First-principles data

| crystal | space group | system | method | remark | result | experimental value |
|---|---|---|---|---|---|---|
| Al2AsP | P-4m2 | - | WC | - | directionally averaged hole effective mass (harmonic mean) 0.280 mₑ | - |
| ZnBeLu2 | Fm-3m | - | r2SCAN | - | magnetic moment 0.0 μB per atom | - |
| SnScTlS3 | P3m1 | - | r2SCAN | - | crystal density 5.26 g/cm3; decomposition energy (negative if stable) 55 meV per atom; cohesive energy 4.21 eV/atom | - |
| wurtzite InN | P63mc | +3.6% biaxial strain in the (0001) plane | PBEsol | - | elastic stiffness constant C44 53.63 GPa; E_strained − E_unstrained 28.32 meV per atom; mean in-plane normal stress in the tension-positive convention 8.017 GPa; Poisson's ratio ν_H in the Hill approximation 0.288; aggregate compressional wave velocity V_P 5.191 km s⁻¹; polycrystalline shear wave velocity 2.830 km s⁻¹ | InN (P63mc): C44 55 GPa (film, grazing-incidence inelastic x-ray scattering) |
| TaNbRu2 | P4/mmm | - | PBEsol | - | elastic Debye temperature θ_D 353.1 K | - |
| NaAuF4 | P4/mbm | - | r2SCAN | - | decomposition energy (negative if stable) 18 meV per atom | - |
| Ca2SrLi6O6 | R-3 | - | r2SCAN | - | Fröhlich polaron coupling constant α_e of conduction-band electrons 2.99; Fröhlich polaron binding energy for electrons 224.8 meV; hole Fröhlich coupling constant α 4.27; binding energy of the large hole polaron 327.4 meV; clamped-ion dielectric constant ε_∞ for polaron modeling 3.15; static dielectric constant used in the polaron calculation 11.0 | - |
| TaWTi2 | Fm-3m | - | r2SCAN | - | elastic stiffness constant C44 42.37 GPa; Poisson's ratio ν_H in the Hill approximation 0.417; aggregate compressional wave velocity V_P 4.328 km s⁻¹; polycrystalline shear wave velocity 1.631 km s⁻¹; elastic Debye temperature θ_D 216.2 K | - |
| Rh2LaB | Cmcm | - | r2SCAN | - | crystal density 8.98 g/cm3; cohesive energy 6.01 eV/atom; DOS(E_F) 0.18 per eV per atom | - |
| A15 V3Sb | - | - | PBEsol | doubtful | near-Fermi-level density of states (DOS, window half-width ≈ 0.2 eV) 0.566 states/eV per atom | - |
| Ba2SbH | I-42d | - | PBE | - | average volume per atom 34 Å^3/atom | - |
| MgLa2O4 | I4/mmm | - | r2SCAN | - | static k value 46 | - |
| WSeTe | - | sheet, two layers, turned 180°, Te over W | optB88-vdW | doubtful | electron affinity χ 4.8 eV | - |
| SnAuY | P6_3mc | - | PBEsol | doubtful | phonon resistivity ρ_ph perpendicular to c at T = 300 K 34.32 μΩ cm; ρ_ph(300 K) along c 95.61 μΩ cm; λ 0.112; electronic mean free path at T = 300 K 28.11 nm | - |
| VNb3Lu4O16 | P2 | - | r²SCAN+rVV10 | - | magnetic moment 0.0 μB per atom | - |
| HfSiC2 | P3m1 | -2.4% uniaxial deformation along [1-100] | r2SCAN | - | computed bandgap energy 1.2 eV | - |